{"compound": "(1 0 0)-oriented Cu2TiHfSi4 surface", "space_group": "P4mm, tetragonal", "system": "outermost layer TiCuSi2, subsurface HfCuSi2 and, on the other side, outermost layer HfCuSi2, subsurface TiCuSi2", "method": "r²SCAN", "average surface formation energy [J/m^2]": 2.12, "tensile surface stress averaged over both faces and all in-plane directions [N/m]": 1.4}
{"compound": "amorphous Hf86La14 oxide", "method": "r²SCAN+rVV10", "remark": "a learned potential made the glass", "density [g cm⁻³]": 8.98}
{"compound": "In2Au5Ba", "space_group": "Immm, orthorhombic", "method": "r²SCAN", "reflectance at 450 nm [%]": 66, "reflectance at 550 nm [%]": 67, "reflectance at 633 nm [%]": 65, "reflectance at 650 nm [%]": 65}
{"compound": "lead diselenide (PbSe2)", "space_group": "I4/mcm, tetragonal", "system": "negative charge carriers (e⁻)", "method": "r²SCAN+SOC", "remark": "The undoped crystal's own electrons and holes change the coefficient by 10 μV/K or more up to 10¹⁹ per cm³ at 300 K, up to 10²⁰ at 600 K and up to 10²⁰ at 900 K, and the second set's often at heavier doping and lower temperature too. Those values hang on the overlap, and on giving electrons and holes the same relaxation time. r2SCAN can close a real gap. HSE06 gives these bands no gap", "thermopower at 300 K for a doping level of 1e+18 cm⁻³ [μV/K]": -28, "thermopower at 300 K for a doping level of 1e+19 cm⁻³ [μV/K]": -34, "thermopower at 300 K for a doping level of 1e+20 cm⁻³ [μV/K]": -42, "thermopower at 300 K for a doping level of 1e+21 cm⁻³ [μV/K]": -16}
{"compound": "RbPtS2O8", "space_group": "P-1, triclinic", "method": "r²SCAN shifted to the HSE06 gap", "static refractive index n(0)": 1.95, "high-frequency dielectric constant": 3.80, "refractive index n (λ = 589 nm)": 2.18, "long-wavelength birefringence": 0.453, "double refraction for 589 nm light": 0.635, "direct absorption onset at α = 1 μm⁻¹ [eV]": 1.81}
{"compound": "AuSn5Se4", "space_group": "I4/mmm", "method": "r²SCAN+rVV10", "width of the hyperbolic region [eV]": 0.00, "average interband ε₂ between 800 and 2500 nm": 28}
{"compound": "CoSrAs2O7", "space_group": "P2_1/c, monoclinic", "method": "r²SCAN+U", "mean onsite force constant of the strontium atoms [N/m]": 98, "mean onsite force constant of the cobalt atoms [N/m]": 176, "mean onsite force constant of the arsenic atoms [N/m]": 785, "mean onsite force constant of the oxygen atoms [N/m]": 269}
{"compound": "Mn2HgCuO6", "space_group": "C2/m, monoclinic", "method": "r²SCAN+U", "mean Cu Bader volume [Å^3]": 11.8, "mean Hg Bader volume [Å^3]": 20.5, "mean Mn Bader volume [Å^3]": 6.7, "mean O Bader volume [Å^3]": 13.1}
{"compound": "arsenopyrite-type RuSbTe", "system": "interstitial H, in the growth that favours it most", "method": "r²SCAN with HSE06 band edges", "remark": "further charges may be stable", "energy of formation for net charge +1 with the electron chemical potential at the VBM [eV]": 0.70}
{"compound": "Fe6SiC2F6", "space_group": "P-31m", "method": "r²SCAN+rVV10", "cell volume per atom [A^3/atom]": 11.4}
{"compound": "Zr3Y4O12", "space_group": "P-1, triclinic", "method": "r²SCAN", "band gap pressure coefficient [meV/GPa]": 12.3, "calculated V(dE_g/dV) [eV]": -2.05, "calculated dE_g^dir/d ln V [eV]": -2.98, "bulk modulus [GPa]": 167}
{"compound": "Ti2GeO6", "space_group": "P42/mnm", "method": "r²SCAN", "EFG Vzz (Ti) [×10²¹ V/m²]": -2.16, "EFG asymmetry parameter η at the Ti site": 0.75, "abs(CQ) for Ti [MHz]": 12.9, "highest-frequency Ti NQR line [MHz]": 2.60, "EFG Vzz (Ge) [×10²¹ V/m²]": 4.08, "EFG asymmetry parameter η at the Ge site": 0.36}
{"compound": "Im-3m Ta(110) on C2/m As2Te3(201)", "method": "r²SCAN+rVV10", "remark": "this method failed a lab check: work of separation", "work of separation W_sep [J/m^2]": 2.88}
{"compound": "Rh2YP2", "space_group": "P4/nmm, tetragonal", "method": "r²SCAN", "bare conduction-electron plasma energy Ep [eV]": 3.62, "lowest bare plasma energy over all polarisations [eV]": 2.85, "first (lowest) plasmon energy [eV]": 19.47, "solar absorptance of an opaque sample [%]": 49, "light transmittance τv of a 10 nm layer [%]": 30, "width of the hyperbolic region [eV]": 0.00}
{"compound": "HfSc2Mg", "space_group": "R-3m, rhombohedral", "method": "r²SCAN", "lattice constant a [Å]": 3.230, "lattice constant c [Å]": 31.48}
{"compound": "CuBe2GaS4", "space_group": "I-42m", "method": "r²SCAN", "max. EO coefficient rij [pm/V]": 0.43, "maximum electro-optic figure of merit n³r [pm/V]": 6.38, "largest electro-optic n³r normalised to the permittivity along the field [pm/V]": 0.76}
{"compound": "hexaindium heptasulfide (In6S7)", "space_group": "P2_1/m, monoclinic", "method": "LAK", "cell volume per atom [A^3/atom]": 24.9, "observed": "volume 22.86 Å³/atom (diffraction)"}
{"compound": "Ba4Te3O", "space_group": "Pm-3m, cubic", "method": "PET-MAD-S 1.6+D3(BJ) (machine-learned potential)", "remark": "without LO-TO splitting", "highest-frequency Γ mode without LO–TO splitting [cm-1]": 137}
{"compound": "Pd6TiSc5", "space_group": "Immm, orthorhombic", "method": "r²SCAN", "width of the hyperbolic region [eV]": 0.00, "average interband ε₂ between 800 and 2500 nm": 19}
{"compound": "Mg3Nb2O8", "space_group": "C2/m", "system": "(20-1) surface, ending in O over Nb, from the bulk band edges", "method": "r²SCAN", "surface electron affinity (EA) [eV]": 4.28}
{"compound": "(11-21)-oriented InCuLa surface", "space_group": "P-62m, hexagonal", "system": "outermost layer a half layer of CuIn, subsurface La and, on the other side, outermost layer a half layer of CuIn, subsurface 2 Cu", "method": "r²SCAN", "average surface formation energy [J/m^2]": 1.03, "tensile surface stress averaged over both faces and all in-plane directions [N/m]": 1.0}
{"compound": "CeRbCsF6", "space_group": "P-31c, trigonal", "method": "r²SCAN", "occupation n_5p per Cs atom": 6.0, "occupied Cs 5p band center relative to the valence band maximum [eV]": -4.07, "occupation n_4p per Rb atom": 6.0, "occupied Rb 4p band center relative to the valence band maximum [eV]": -6.58, "occupation n_5d per Ce atom": 1.2, "occupied Ce 5d band center relative to the valence band maximum [eV]": -1.54}
{"compound": "NaPb2SbBr8", "space_group": "P2/m", "method": "r²SCAN+rVV10 shifted to the HSE06 gap", "real part of the refractive index for E ∥ b at 589 nm": 2.37, "refractive index at 589 nm for light polarized nearly perpendicular to the ab plane": 2.43, "principal refractive index at 589 nm (7° from a)": 2.44}
{"compound": "tin(II) tetrafluoroborate (Sn(BF4)2)", "space_group": "C2/m, monoclinic", "system": "p-type carriers", "method": "r²SCAN+SOC", "thermopower at 600 K for a doping level of 1e+18 cm⁻³ [μV/K]": 756, "thermopower at 600 K for a doping level of 1e+19 cm⁻³ [μV/K]": 557, "thermopower at 600 K for a doping level of 1e+20 cm⁻³ [μV/K]": 359, "thermopower at 600 K for a doping level of 1e+21 cm⁻³ [μV/K]": 164}